Computed values

We ran r²SCAN+rVV10 on PbLi₂GeCl₆ (No. 146) and found that its volume is 23.6 Å^3/atom. When TaNi2 (I4/mmm) is calculated with r²SCAN, the volume is 12.9 Å^3/atom. As measured, it has a volume of 13.23 Å³/atom (diffraction). We ran r²SCAN on Nb₃TaLi₄O₁₂ (No. 146) and found that its volume is 10.6 Å^3/atom. We ran HSE on Bi₂O₂S (No. 58) and found that its volume is 17.9 Å^3/atom. When rutile-type ZrO₂ (+3% biaxial strain in the (001) plane) is calculated with rigid-ion Morse (force field), the volume is 13.3 Å^3/atom. Experiment gives unstrained ZrO2 (P21/c) a volume of 11.72 Å³/atom (diffraction). When Ta₂ScCs₃O₈ (No. 164) is calculated with r²SCAN, the volume is 19.5 Å^3/atom. We ran r²SCAN on V3Mo2 (R-3m) (+3% uniaxial strain along [11-20]) and found that its volume is 14.2 Å^3/atom. We ran r²SCAN on RhRuCr₂ (No. 59) and found that its volume is 13.3 Å^3/atom. We ran GGA-PBEsol on MnCuSn (I4mm) (at 8 GPa) and found that its volume is 14.5 Å^3/atom. We ran r²SCAN+rVV10 on Ba2LaAg5Se6 (C2/m) and found that its volume is 25.9 Å^3/atom. When ordered CaSe₀.₈Te₀.₂ (No. 87) (-3% biaxial strain in the (001) plane) is calculated with GGA-PBEsol, the volume is 25.1 Å^3/atom. We ran OFR2 on Hf3AuN (Pm-3m) (-2% biaxial strain in the (110) plane) and found that its volume is 16.2 Å^3/atom.